Computed values

V3B4 (Immm), uniaxial [100] strain of +2% by GGA-PBEsol -> volume 8.4 Å³ per atom [experiment: unstrained V3B4 (Immm): volume 8.52 Å³/atom (diffraction)]
NaCm2F9 (Cc) by r²SCAN -> nearest neighbours (Cm–F) 2.21 Å, nearest neighbours (Na–F) 2.32 Å
Ti3Si (Pm-3m) by r²SCAN -> volume 15.5 Å³ per atom
Hf15SiO32 (P1) by HSE -> net magnetic moment 0.00 μB per atom
CaPu(BO3)2 (R-3) by r²SCAN shifted to the HSE06 gap -> refractive index at 589 nm (across c) 1.88, refractive index at 589 nm (along c) 1.80
RbYSeTe (R3m) by r²SCAN -> density 4.647 g/cm³, mean distance to the nearest neighbour 3.103 Å, lattice constant a 4.365 Å, lattice constant c 24.75 Å, mean distance from the Rb site to its 6 nearest neighbours 3.544 Å
NaCuZr2Se5 (Cmcm) by r²SCAN -> mean electron effective mass 0.76 electron masses
Cu3Au (111) in contact with HfC (001) by r²SCAN+rVV10 -> work of separation 2.39 J/m², work of adhesion (at most twice the metal's surface energy) 2.39 J/m², contact angle 62 degrees, spacing 2.27 Å
Cs2NbO3F (I4mm) by r²SCAN (remark: doubtful) -> mean electron effective mass 0.48 electron masses
Cr3Si-type Nb3Pt by r²SCAN (remark: without LO-TO splitting) -> highest zone-center phonon frequency 260 cm⁻¹
SrZnSb2 (I4/mmm) by r²SCAN+rVV10 -> formation energy -0.69 eV per atom
K2HfTeO6 (Fm-3m) by GGA-PBEsol -> lowest optical phonon at the zone centre (negative if imaginary) 137.2 cm⁻¹, mean electronic relative permittivity 4.177, long-wavelength refractive index (mean over directions) 2.044, birefringence (extraordinary less ordinary index) 0.000
Mg2RuAl (P4mm) by r²SCAN -> volume 17.1 Å³ per atom
CaCuScSe3 (Cmcm) by r²SCAN -> mean Bader charge (Ca) 1.52 e, mean Bader charge (Cu) 0.29 e, mean Bader charge (Sc) 1.79 e, mean Bader charge (Se) -1.20 e
Ca2MoO4 (Pbca) by r²SCAN+U -> rms displacement along one axis at 298 K (Ca) 0.084 Å, rms displacement along one axis at 298 K (Mo) 0.060 Å, rms displacement along one axis at 298 K (O) 0.086 Å
4H-SiC (P63mc), As on Si's site next to a vacancy of Si by r²SCAN (remark: As_Si–v_Si(+1) can rearrange into a lower defect; As_Si–v_Si(0) can rearrange into a lower defect; As_Si–v_Si can rearrange into a lower defect) -> transition level above valence band (+1/0) 0.42 eV
P42/mnm SnO2 (100) with an Imm2 SrSi6N8 (100) overlayer by r²SCAN+rVV10 with HSE06 band edges -> valence offset (film less substrate) 1.61 eV, conduction offset (film less substrate) 3.20 eV
La2Rh2O7 (Fd-3m) by r²SCAN -> plasma frequency 1.47 eV, rms Fermi velocity 1.99 ×10⁵ m/s, resistivity times mean free path 47.7 ×10⁻¹⁶ Ω m², spin polarisation of current -100 %
melt-quenched amorphous Ge–Te–Se–S (15 at.% Ge, 55 at.% Te, 6 at.% Se and 24 at.% S) by r²SCAN+rVV10 (remark: a learned potential made the glass) -> density 4.739 g/cm³, Young's modulus 17.427 GPa, mean coordination 2.380, mean bond length 2.537 Å, formation energy -0.042 eV/atom
LiAgThSe3 (Cmcm) by r²SCAN+rVV10 -> volume 25.1 Å³ per atom
PuZn2 (Fd-3m) by DFT-LDA -> net magnetic moment 1.77 μB per atom
La2Mn3IrSi4 (P-4m2) by r²SCAN + spin-orbit coupling -> magnetic anisotropy constant -0.71 MJ/m³, magnetic anisotropy energy -0.27 meV per magnetic atom, spin magnetisation 0.23 T
Re2B3 (P-3m1) by r²SCAN -> volume 9.6 Å³ per atom
CaBiO3 (R3) by r²SCAN + spin-orbit coupling (remark: The undoped crystal's own electrons and holes change the coefficient by 10 μV/K or more up to 10¹⁹ per cm³ at 900 K, and the second set's often at heavier doping and lower temperature too. Those values hang on the gap, and on giving electrons and holes the same relaxation time. r2SCAN usually makes a gap too narrow. HSE06 gives these bands a gap of 1.66 eV) -> undoped conductivity over relaxation time (a, 600 K) 0.00036 ×10¹⁸ per Ω m s, undoped conductivity over relaxation time (a, 900 K) 0.021 ×10¹⁸ per Ω m s, undoped conductivity over relaxation time (c, 600 K) 0.00045 ×10¹⁸ per Ω m s, undoped conductivity over relaxation time (c, 900 K) 0.026 ×10¹⁸ per Ω m s